Task: estimate the a learned potential, harmonic, on a structure that the potential relaxed and DFT didn't result for RhSi₃As₃ (space group No. 8) (element: Si).
Answer: ratio of the lowest phonon gap's upper edge to its lower (1 if there is no gap) by a learned potential 1.27, zero-point energy by a learned potential 49.0 meV per atom, vibrational entropy at 298 K by a learned potential 167.3 J/(mol K), mean frequency of Si's vibrations by a learned potential 347 cm⁻¹ and root-mean-square displacement of Si along one axis at 298 K by a learned potential 0.072 Å

Q: What does a learned potential, harmonic, at constant volume, on a structure that the potential relaxed and DFT didn't give for IrCoSb₂ (space group No. 164) (element: Sb)?
A: The harmonic heat capacity at 298 K by a learned potential is 95.2 J/(mol K).

Task: estimate the PET-OMat, harmonic, at constant volume, on a structure that the potential relaxed and DFT didn't result for Fe₂RbTe₃ (space group No. 63).
Answer: harmonic heat capacity at 298 K by a learned potential 144.6 J/(mol K)

Q: What does PET-OMAD-S (machine-learned potential) give for wurtzite cadmium(II) selenide (CdSe) (space group No. 186)?
A: The entropy at 298.15 K is 87.06 J/(mol K).
Experimentally, it has a standard entropy of 85 J/(mol K) (α, 298.15 K, second law evaluation, transpiration vapour pressure).

Task: estimate the PET-OMAD-S (machine-learned potential) result for AlB2-type scandium diboride (ScB2) (pressure: 20 GPa).
Answer: lowest optical phonon at the zone centre (negative if imaginary) 481.0 cm⁻¹, mean linear thermal expansion coefficient at 300 K 5.160 10⁻⁶/K, thermal expansion coefficient across the c axis at 300 K 3.312 10⁻⁶/K, thermal expansion coefficient along the c axis at 300 K 8.857 10⁻⁶/K, mean Grüneisen parameter at 300 K 1.432 and heat capacity at constant pressure at 300 K 44.88 J/(mol K)
Measurements on ScB2 (P6/mmm) at ambient pressure find a linear thermal expansion coefficient of 7.1 10⁻⁶/K (293 to 873 K, average over directions) and a linear thermal expansion coefficient of 4.9 10⁻⁶/K (along c, 303 to 1373 K).

Task: estimate the PET-OMAD-S (machine-learned potential) result for Ag₂Y (space group No. 139).
Answer: entropy at 298.15 K 127.47 J/(mol K)

Task: estimate the PET-OMAD-S (machine-learned potential) result for ZrCo₂Si₂ (space group No. 139) (pressure: 20 GPa).
Answer: lowest optical phonon at the zone centre (negative if imaginary) 208.7 cm⁻¹, mean linear thermal expansion coefficient at 300 K 5.489 10⁻⁶/K, mean Grüneisen parameter at 300 K 1.584, heat capacity at constant pressure at 300 K 101.80 J/(mol K) and entropy at 298.15 K 98.65 J/(mol K)

Task: estimate the PBEsol, harmonic result for Al₁₂Ba₅ (space group No. 71).
Answer: ratio of the lowest phonon gap's upper edge to its lower (1 if there is no gap) by PBEsol 1, zero-point energy by PBEsol 30.4 meV per atom, vibrational entropy at 298 K by PBEsol 609 J/(mol K) and harmonic heat capacity at 298 K by PBEsol 398 J/(mol K)

Task: estimate the PBEsol, harmonic, at constant volume result for YAu2Al2 (space group I4/mmm) (element: Au).
Answer: harmonic heat capacity at 298 K by PBEsol 117.0 J/(mol K)

Q: What does PET-OMAD-S (machine-learned potential) give for B2 cobalt monoaluminide (CoAl) (space group No. 221) (pressure: 9 GPa)?
A: The mean linear thermal expansion coefficient at 300 K is 8.182 10⁻⁶/K, the mean Grüneisen parameter at 300 K is 1.671, the heat capacity at constant pressure at 300 K is 42.34 J/(mol K) and the entropy at 298.15 K is 38.74 J/(mol K).
Measurements on CoAl (cubic, Pm-3m) at ambient pressure find a standard entropy of 54.4 J/(mol K) (298 K).

Task: estimate the a learned potential, harmonic, at constant volume, on a structure that the potential relaxed and DFT didn't result for NaKSO₄ (space group No. 143).
Answer: harmonic heat capacity at 298 K by a learned potential 123.2 J/(mol K)

Task: estimate the PET-OMAD-S (machine-learned potential) result for cubic cadmium(II) fluoride (CdF2) (pressure: 5 GPa).
Answer: lowest optical phonon at the zone centre (negative if imaginary) 246.3 cm⁻¹, mean linear thermal expansion coefficient at 300 K 15.81 10⁻⁶/K, mean Grüneisen parameter at 300 K 2.168, heat capacity at constant pressure at 300 K 68.37 J/(mol K) and entropy at 298.15 K 79.53 J/(mol K)
In the lab, CdF2 (Fm-3m) at ambient pressure shows a Grüneisen parameter of 2.45, a heat capacity of 66 J/(mol K) (298 K) and a standard entropy of 77.4 J/(mol K) (single crystal, 298 K). In the lab, CdF2 (fluorite, Fm-3m) at ambient pressure shows a linear thermal expansion coefficient of 21 10⁻⁶/K (298 K).

Q: What does a learned potential, harmonic, at constant volume, on a structure that the potential relaxed and DFT didn't give for Sn₂RuHf₆ (space group No. 189) (element: Sn)?
A: The harmonic heat capacity at 298 K by a learned potential is 217.8 J/(mol K).

Q: What does a learned potential, quasi-harmonic to first order, at constant pressure, on a structure that the potential relaxed and DFT didn't give for Dy2HgSn (space group Fm-3m)?
A: The heat capacity at constant pressure at 300 K by a learned potential is 100.8 J/(mol K).

Q: What does a learned potential, harmonic, on a structure that the potential relaxed and DFT didn't give for LaRu2In2B (space group P4/mmm)?
A: The ratio of the lowest phonon gap's upper edge to its lower (1 if there is no gap) by a learned potential is 1.16, the zero-point energy by a learned potential is 38.3 meV per atom and the vibrational entropy at 298 K by a learned potential is 190.2 J/(mol K).

Q: What does GGA-PBEsol give for Cd₂SrAs₂ (space group No. 164)?
A: The lowest optical phonon at the zone centre (negative if imaginary) is 60.10 cm⁻¹, the mean linear thermal expansion coefficient at 300 K is 14.80 10⁻⁶/K, the thermal expansion coefficient across the c axis at 300 K is 12.21 10⁻⁶/K, the thermal expansion coefficient along the c axis at 300 K is 19.99 10⁻⁶/K, the mean Grüneisen parameter at 300 K is 1.462 and the heat capacity at constant pressure at 300 K is 123.30 J/(mol K).

Q: What does GGA-PBEsol give for distrontium germanide (Sr₂Ge) (space group No. 62)?
A: The lowest optical phonon at the zone centre (negative if imaginary) is 51.59 cm⁻¹, the mean linear thermal expansion coefficient at 300 K is 17.75 10⁻⁶/K, the mean Grüneisen parameter at 300 K is 1.243, the heat capacity at constant pressure at 300 K is 74.67 J/(mol K) and the entropy at 298.15 K is 134.67 J/(mol K).

Task: estimate the GGA-PBEsol result for rock-salt scandium monophosphide (ScP) (space group No. 225).
Answer: mean linear thermal expansion coefficient at 300 K 9.294 10⁻⁶/K, mean Grüneisen parameter at 300 K 1.440, heat capacity at constant pressure at 300 K 44.42 J/(mol K) and entropy at 298.15 K 45.80 J/(mol K)

Task: estimate the GGA-PBEsol result for ZnNaAs (space group No. 129).
Answer: entropy at 298.15 K 111.15 J/(mol K)

Task: estimate the PBEsol with the coupling to phonons result for scandium monosulphide (ScS) (space group No. 194).
Answer: Sommerfeld coefficient γ 2.71 mJ/(mol K²)
Experiment gives ScS (Fm-3m) a Sommerfeld coefficient of 5.16 mJ/(mol K²) (below 9 K, from the specific heat, on a polycrystal).

Task: estimate the PBEsol, quasi-harmonic to first order, at constant pressure, with the electrons' part, if any result for AlYb₂Ge₂ (space group No. 127).
Answer: heat capacity at constant pressure at 300 K by PBEsol 126.5 J/(mol K)

Q: What does PBEsol, quasi-harmonic to first order, at constant pressure, with the electrons' part, if any give for rock-salt neodymium monoselenide (NdSe)?
A: The heat capacity at constant pressure at 300 K by PBEsol is 49.8 J/(mol K).
As measured, it has a heat capacity of 11.797 cal/(mol K) (298 K).

Q: What does PET-OMAD-S (machine-learned potential) give for YLiTe₂ (space group No. 166)?
A: The entropy at 298.15 K is 161.72 J/(mol K).

Q: What does r2SCAN, harmonic give for Co₂ThB₂ (space group No. 139)?
A: The ratio of the lowest phonon gap's upper edge to its lower (1 if there is no gap) by r2SCAN is 1.32, the zero-point energy by r2SCAN is 61.1 meV per atom and the vibrational entropy at 298 K by r2SCAN is 108.0 J/(mol K).

Q: What does r2SCAN, harmonic, at constant volume give for CuPd₂Mg (space group No. 225) (element: Cu)?
A: The harmonic heat capacity at 298 K by r2SCAN is 93.6 J/(mol K).

Task: estimate the PET-OMat, anharmonic (SCPH), on a structure that the potential relaxed and DFT didn't result for PdNa₂As₂ (space group No. 63) (temperature: 600).
Answer: vibrational entropy at 600 K by SCPH in a learned potential 293.0 J/(mol K) and temperature from which it is stable by SCPH in a learned potential 0.0 K

Task: estimate the PBEsol, harmonic result for tricalcium uranate (Ca₃UO₆) (space group No. 146).
Answer: ratio of the lowest phonon gap's upper edge to its lower (1 if there is no gap) by PBEsol 1.06, zero-point energy by PBEsol 56.6 meV per atom, vibrational entropy at 298 K by PBEsol 216 J/(mol K) and harmonic heat capacity at 298 K by PBEsol 205 J/(mol K)

Q: What does PET-OMAD-S (machine-learned potential) give for W₂TaNb (space group No. 123)?
A: The lowest optical phonon at the zone centre (negative if imaginary) is 125.2 cm⁻¹, the mean linear thermal expansion coefficient at 300 K is 6.541 10⁻⁶/K, the mean Grüneisen parameter at 300 K is 1.841, the heat capacity at constant pressure at 300 K is 96.28 J/(mol K) and the entropy at 298.15 K is 140.20 J/(mol K).

Q: What does r2SCAN, harmonic give for rock-salt zirconium monophosphide (ZrP) (at: L)?
A: The ratio of the lowest phonon gap's upper edge to its lower (1 if there is no gap) by r2SCAN is 2.16, the zero-point energy by r2SCAN is 41.9 meV per atom, the vibrational entropy at 298 K by r2SCAN is 55.0 J/(mol K) and the lowest phonon at L (negative if imaginary) by r2SCAN is 68 cm⁻¹.

Q: What does r2SCAN, harmonic, at constant volume give for L21 InAg₂Gd?
A: The harmonic heat capacity at 298 K by r2SCAN is 98.0 J/(mol K).

Q: What does PET-OMAD-S (machine-learned potential) give for Al₃GaAs₄ (space group No. 115)?
A: The lowest optical phonon at the zone centre (negative if imaginary) is 69.03 cm⁻¹, the mean linear thermal expansion coefficient at 300 K is 4.504 10⁻⁶/K, the mean Grüneisen parameter at 300 K is 0.550, the heat capacity at constant pressure at 300 K is 180.08 J/(mol K) and the entropy at 298.15 K is 236.64 J/(mol K).

Task: estimate the a learned potential, quasi-harmonic to first order, at constant pressure, on a structure that the potential relaxed and DFT didn't result for K₃YB₂O₆ (space group No. 58).
Answer: heat capacity at constant pressure at 300 K by a learned potential 216 J/(mol K)